Measured properties

Hg3AsBrO4 (P213, 36 atoms per cell, X-ray diffraction) by measurement -> unit-cell volume 605.7 Å³, or 16.83 Å³ per atom
CdSe2 (pyrite type, Pa-3, Z = 4, high-pressure phase) by measurement -> unit-cell volume 289.5 Å³, or 24.12 Å³ per atom
CsPO2F2 (Pnma, 24 atoms per cell, X-ray diffraction) by measurement -> unit-cell volume 462.1 Å³, or 19.26 Å³ per atom
NaMgF3 (Pnma, 20 atoms per cell, 150 K, diffraction) by measurement -> unit-cell volume 223.7 Å³, or 11.18 Å³ per atom
MnCu2GeS4 (Pmn21, 16 atoms per cell, polycrystal) by measurement -> unit-cell volume 309 Å³, or 19.31 Å³ per atom
LaBO3 (P21/m, 10 atoms per cell, diffraction) by measurement -> unit-cell volume 128.6 Å³, or 12.86 Å³ per atom
RbLiZn2O3 (P42/mnm, Z = 4, diffraction) by measurement -> unit-cell volume 366.4 Å³, or 13.08 Å³ per atom
ScZn (CsCl type, Pm-3m, 2 atoms per cell, 298 K) by measurement -> unit-cell volume 37.6 Å³, or 18.80 Å³ per atom
YOF (R-3m, hexagonal axes, Z = 6, diffraction) by measurement -> unit-cell volume 235.9 Å³, or 13.10 Å³ per atom
CsGaCl4 (Pnma, 24 atoms per cell, diffraction) by measurement -> unit-cell volume 785.6 Å³, or 32.73 Å³ per atom
BaFe12O19 (M-type hexaferrite, P63/mmc, Z = 2, ceramic, XRD Rietveld refinement) by measurement -> unit-cell volume 697.3 Å³, or 10.90 Å³ per atom
LaMn3V4O12 (cubic AA'3B4O12-type perovskite, Im-3, Z = 2) by measurement -> unit-cell volume 419.3 Å³, or 10.48 Å³ per atom
DyAl2 (Fd-3m, 24 atoms per cell) by measurement -> unit-cell volume 480 Å³, or 20.00 Å³ per atom
LiPb (CsCl (B2) type, Pm-3m, 2 atoms per cell, powder, X-ray diffraction) by measurement -> unit-cell volume 43.95 Å³, or 21.97 Å³ per atom
KAg2PS4 (I-42m, 16 atoms per cell, single crystal, 293 K, single-crystal X-ray diffraction) by measurement -> unit-cell volume 355.1 Å³, or 22.19 Å³ per atom
RbSn (I41/acd, 64 atoms per cell, 295 K, diffraction) by measurement -> unit-cell volume 2656 Å³, or 41.50 Å³ per atom